First-principles data

- rock-salt SmTe, 4f electrons not frozen in the core: B3LYP bulk modulus B 31 GPa; vs experiment: bulk modulus = 40 GPa
- hexagonal S6SiV3 (space group P6_3/mcm, hexagonal): DFT-r2SCAN bulk modulus B 69 GPa
- monoclinic ordered Si0.5Ge0.125Sn0.375 (space group Cm, monoclinic), uniaxially strained by -2% along [100]: DFT-HSE06 calculated direct band gap 0.329 eV
- monoclinic Bi3Pt2Te (space group P2_1, monoclinic): r2SCAN+rVV10 heat of formation -0.31 eV per atom
- orthorhombic Sb2Te (space group Cmcm, orthorhombic): r2SCAN+rVV10 heat of formation 0.01 eV per atom
- MgAl2O4(100) [Fd-3m]/SrTiO3(100) [Pm-3m], fit 2: r2SCAN+rVV10 with HSE06 band edges VBO (MgAl2O4 − SrTiO3) -1.25 eV, CBO (MgAl2O4 − SrTiO3) 2.68 eV
- CaLa2SnO6 (space group R-3): DFT-HSE06 calculated E_g (direct) 6.11 eV
- inverse weberite MnGaF5·2H2O: r2SCAN+U bulk modulus B 62 GPa
- triclinic MoO3·H2O (space group P1, triclinic): DFT-HSE06 calculated E_g (direct) 4.64 eV, calculated band gap including spin-orbit coupling 3.44 eV
- SeZn, nearest-neighbor Vac_{Se}–Vac_{Se} pair: DFT-r2SCAN (4+/2+) transition level above the valence band 0.10 eV, (2+/0) transition level above the valence band 1.03 eV
- monoclinic BiCa2GaO6 (space group P2_1/c, monoclinic), N_{O} defect, reduced coordinates (0.36, 0.21, 0.05), position 4e: r2SCAN with HSE06 band edges zero-phonon transition energy for hole capture by the q = -1 defect 2.32 eV, relaxation energy for hole capture in charge state -1 0.78 eV, mean phonon energy E_ph for capture of a hole by the -1 charge state 51 meV, lower bound on the HR factor for hole capture at charge -1 15.4, classical energy barrier for hole capture by multiphonon emission at charge -1 0.77 eV, PL band maximum ħω_max for radiative capture of a VBM hole in charge state -1 1.54 eV
- Ca2NiPd3Sn4 (space group P-4m2): DFT-r2SCAN n(Ni 3d) per atom summed over filled states 9.0, occupied Ni 3d band center relative to the Fermi level -1.59 eV, n(Pd 4d) per atom summed over filled states 9.4, occupied Pd 4d band center relative to the Fermi level -3.47 eV, n(Sn 5s) per atom summed over filled states 1.5, occupied Sn 5s band center relative to the Fermi level -7.65 eV